DFT results

formula & space group & system & theory & remark & result & experimental value \\
\hline
GaBP2 & P-4m2 & - & DFT (PBEsol) & - & entropy at 298.15 K 73.60 J/(mol K) & - \\
ScSn2TaO6 & R3m & - & PBEsol, harmonic & - & ratio of the lowest phonon gap's upper edge to its lower (1 if there is no gap) by PBEsol 1.1; zero-point energy by PBEsol 55.0 meV per atom; vibrational entropy at 298 K by PBEsol 251 J/(mol K) & - \\
L12 Pd3Pb & - & - & DFT (PBEsol) & - & lowest optical phonon at the zone centre (negative if imaginary) 97.02 cm⁻¹; mean linear thermal expansion coefficient at 300 K 12.90 10⁻⁶/K; mean Grüneisen parameter at 300 K 2.539; heat capacity at constant pressure at 300 K 100.28 J/(mol K); entropy at 298.15 K 162.60 J/(mol K) & - \\
EuBN & Cmcm & - & r2SCAN, harmonic & - & vibrational entropy at 298 K by r2SCAN 63.0 J/(mol K); lowest phonon among the waves that double the cell (negative if imaginary) by r2SCAN 39 cm⁻¹; highest phonon at Γ without the LO shift by r2SCAN 1126 cm⁻¹; mean phonon frequency by r2SCAN 379 cm⁻¹; zero-point energy by r2SCAN 70.5 meV per atom; most imaginary phonon (negative, or 0 if there is none) by r2SCAN 0 cm⁻¹ & - \\
NaInS2 & R-3m & - & DFT (PBEsol) & - & mean linear thermal expansion coefficient at 300 K 18.07 10⁻⁶/K; mean Grüneisen parameter at 300 K 1.455; heat capacity at constant pressure at 300 K 95.64 J/(mol K); entropy at 298.15 K 129.40 J/(mol K) & - \\
ordered Zn0.5Cd0.5Se & P-4m2 & - & DFT (PBEsol) & - & mean linear thermal expansion coefficient at 300 K 5.753 10⁻⁶/K; mean Grüneisen parameter at 300 K 0.639; heat capacity at constant pressure at 300 K 47.90 J/(mol K); entropy at 298.15 K 79.38 J/(mol K) & - \\
chalcopyrite CuInTe2 & - & - & DFT (PBEsol) & - & lowest optical phonon at the zone centre (negative if imaginary) 49.21 cm⁻¹; mean linear thermal expansion coefficient at 300 K 7.752 10⁻⁶/K; mean Grüneisen parameter at 300 K 0.875; heat capacity at constant pressure at 300 K 97.28 J/(mol K); entropy at 298.15 K 173.40 J/(mol K) & linear thermal expansion coefficient = 7.1 10⁻⁶/K, standard entropy = 180.8 J/(mol K) (298 K, integrated from measured Cp, low-temperature calorimetry) \\
hexagonal close-packed Na & - & - & DFT (LDA) & doubtful & mean linear thermal expansion coefficient at 300 K 53.70 10⁻⁶/K; thermal expansion coefficient across the c axis at 300 K 42.74 10⁻⁶/K; thermal expansion coefficient along the c axis at 300 K 75.60 10⁻⁶/K; mean Grüneisen parameter at 300 K 1.184; heat capacity at constant pressure at 300 K 26.24 J/(mol K); entropy at 298.15 K 47.20 J/(mol K) & Na (Im-3m): linear thermal expansion coefficient = 71 10⁻⁶/K (298 K, CRC Handbook value), Grüneisen parameter = 1.25 (293 K, from expansion), heat capacity = 28.3 J/(mol K) (298 K), standard entropy = 12.2 cal/(mol K) (298 K, heat capacity integration); Na (phase not stated): linear thermal expansion coefficient = 71 10⁻⁶/K (273 to 373 K, mean linear), linear thermal expansion coefficient = 71 10⁻⁶/K (mean value, solid below melting point) \\
CaB2C6 & P6/mmm & - & PBEsol, quasi-harmonic to first order, at constant pressure, with the electrons' part, if any & - & heat capacity at constant pressure at 300 K by PBEsol 101.7 J/(mol K) & - \\
theta-Al2Cu & I4/mcm & external pressure of 6 GPa & DFT (PBEsol) & - & entropy at 298.15 K 78.39 J/(mol K) & - \\
GaInBP3 & P3m1 & - & PET-OMAD-S (machine-learned potential) & - & entropy at 298.15 K 149.40 J/(mol K) & - \\
Ir2ZnAl & Fm-3m & element: Zn & PBEsol, harmonic & - & ratio of the lowest phonon gap's upper edge to its lower (1 if there is no gap) by PBEsol 1.29; zero-point energy by PBEsol 36.1 meV per atom; vibrational entropy at 298 K by PBEsol 122.4 J/(mol K); mean frequency of Zn's vibrations by PBEsol 208 cm⁻¹; mean force constant of Zn by PBEsol 176 N/m; root-mean-square displacement of Zn along one axis at 0 K by PBEsol 0.0372 Å & - \\